BiSbBr4Cl2 (C2, #5) was studied in optB86b-vdW, where its magnetic moment equals 0.00 μB per atom. Within GW (G0W0 from PBE), PbSb2O6-type calcium metaantimonate (P-31m, #162) is found to have a computed minimum direct band gap of 5.185 eV. Within GGA-PBEsol, ThPtSi3 (I4mm, #107) is found to have an enthalpy of formation of -0.84 eV per atom. YSc3B8 (P6/mmm, #191) was studied in rSCAN, where its density of states within about 0.4 eV of the Fermi energy equals 0.277 states/eV per atom. Within MACE-MPA-0 (machine-learned potential), fluorite-type PtSn2 (Fm-3m, #225) (uniaxial strain ∥ [111]: +3%, transverse dimensions constant) is found to have a total energy per atom referenced to zero strain of 7.085 meV atom⁻¹ and an axial stress under uniaxial loading (tensile positive) of 3.183 GPa. Within PET-OMATPES, in a cluster expansion on structures that the potential relaxed and DFT didn't, Mo6ReMn (I4/mmm, #139) (pair: Mn Mo) is found to have an antisite concentration at 1000 K from a cluster expansion fitted to a machine-learned potential of 85.7 % and an E_ord (MLIP-CE) of -16 meV atom⁻¹. Within r²SCAN, Zn2Pt3O8 (C2/m) (temperature: 300) is found to have a phonon thermal conductivity κ_ph in the direction where it is highest, from the Boltzmann equation with r2SCAN at 300 K of 47.68 W/(m·K), a minimum over directions of the r2SCAN lattice thermal conductivity (LTC) at 300 K of 7.77 W/(m·K), a κ_L,max/κ_L,min (r2SCAN, 300 K) of 6.1, an average lattice thermal conductivity κ_L at 300 K without isotope scattering (Boltzmann transport equation, r2SCAN) of 32.94 W/(m·K), a mode-averaged phonon linewidth normalized by frequency at 300 K with the r2SCAN meta-GGA of 0.8 % and a Γ_4ph/Γ_total of heat-carrying phonons at 300 K (r2SCAN, BTE) of 6 %. Within GGA-PBE, RbPt2Ge2(001) surface (Fmmm, #69) is found to have a vacuum work function of 1.38 eV. When TiC (Fm-3m) is measured, the volume is 10.13 Å³/atom (diffraction). Within DFT-LDA, rock-salt TiC (Fm-3m) is found to have a V/N of 9.7 A^3/atom. Within a learned potential, quasi-harmonic to first order, on a structure that the potential relaxed and DFT didn't, Zr3Nb2Sn4 (P63/mcm) is found to have an orientationally averaged coefficient of linear thermal expansion α at 300 K from a machine-learned interatomic potential of 8.7 ×10⁻⁶ K⁻¹, an average linear CTE (300–1000 K, MLIP) of 9.0 ×10⁻⁶ K⁻¹, a thermodynamic Grüneisen parameter at 300 K computed with a machine-learned interatomic potential of 1.75, a thermal pressure coefficient at 300 K from a machine-learning potential of 3.33 MPa/K, a MLIP-predicted coefficient of thermal expansion α_a at 300 K of 9.2 ×10⁻⁶ K⁻¹ and an α_b (300 K, MLIP) of 9.2 ×10⁻⁶ K⁻¹. Li2O (Fm-3m) was studied in derived from G0W0 from HSE06, where its one-shot GW bandgap correction ΔE_g on top of HSE06 equals 1.99 eV. Within r²SCAN, LaYCu4 (Immm) is found to have a density ρ of 6.88 g/cc, a formation energy ΔE_cp relative to the most competing phases of 11 meV atom⁻¹, a cohesive energy (E_coh) of 4.15 eV per atom and an electronic DOS g(E_F) of 0.53 per eV per atom.